DFT results

Task: estimate the r²SCAN result for intermetallic PtIn$_{2}$ (space group Fm$\bar{3}$m).
Answer: zero point swelling 0.31 % of volume, volume at 300 K 22.13 Å³/atom, density at 300 K 10.62 g/cm³, static bulk modulus 107 GPa, bulk modulus at 0 K 106 GPa and bulk modulus at 300 K 102 GPa
In experiments on PtIn2 (Fm-3m), the volume is 21.37 Å³/atom (diffraction) and the density is 10.94 g/cm³ (damiaoite, given as specific gravity).